DFT results

potassium hexafluorotechnetate(IV) in P-3m1, #164 / r²SCAN / crystallographic density Dx 3.62 g/cm³ / decomposition energy ΔEd (compound minus competing phases) -135 meV per atom / cohesive energy 4.33 eV atom⁻¹
Hf3MoN4 in P-6m2, #187 / PET-OMAD-S (machine-learned potential) / mean atomic volume 10.9 A^3/atom
AlB2-type titanium diboride in P6/mmm, #191 / PBEsol / mean atomic volume 8.4 A^3/atom; vs expt.: volume = 8.55 Å³/atom (diffraction)
CuCrSe2 in P63mc / r²SCAN / mean atomic volume 19.1 A^3/atom; vs expt.: CuCrSe2 (R3m): volume = 18.89 Å³/atom (diffraction)
Ba3H4I2 in P3m1, #156 / r2SCAN+rVV10 / formation enthalpy -1.19 eV atom⁻¹
RhSbTe in Pca21, #29 / r²SCAN / mean atomic volume 22.4 A^3/atom
hafnium oxysulfide in P213, #198 / HSE06 / calculated Eg (direct) 4.764 eV
O8Sb2Sr3 in R-3m, #166 / r²SCAN / net spin moment 0.00 μB/atom
cubic strontium fluoride, ε_biax = -2% in the (110) plane / GW (G0W0 from PBE) / calculated VBM–CBM gap 10.23 eV
Co2F6K in P21/m, #11 / r2SCAN+U / crystallographic density Dx 3.64 g/cm³ / decomposition energy ΔEd (compound minus competing phases) 29 meV per atom
marcasite sodium superoxide / r2SCAN+rVV10 / shear modulus 12 GPa / E-modulus 33 GPa
löllingite (iron diarsenide) / rSCAN / calculated VBM–CBM gap 0.48 eV; vs expt.: band gap = 0.22 eV (marcasite/loellingite type, thermal gap, from slope Eg/2kT, intrinsic above 170 K, resistivity vs temperature)
F2O2TiTl2 in I4/mmm, #139 / HSE06 / calculated VBM–CBM gap 2.95 eV
Rb2O3 in I-43d / PBE / crystallographic density Dx 3.52 g/cm³ / decomposition energy ΔEd (compound minus competing phases) -6 meV per atom / cohesive energy 3.09 eV atom⁻¹ / Fermi-level density of states 1.96 per eV per atom; vs expt.: density = 3.53 g/cm³ (D7_3)
BiBrCdO2 in Cmcm, #63 / r2SCAN+D4 / mean atomic volume 19.1 A^3/atom
Tl3SnSbSe4 in Cm / HSE06 / calculated min. direct gap 0.66 eV